Calculated properties

At the an estimate of Ce³⁺'s light (PBEsol ΔSCF and a learned potential's force constants) level, monoclinic Gd(C₂H₃O₂)₂(HCO₂)·2H₂O (space group P2₁/m) shows an estimated Ce³⁺ Stokes shift of 0.42 eV and an est. emission FWHM per band (Ce³⁺ doublet, 300 K) of 288 meV.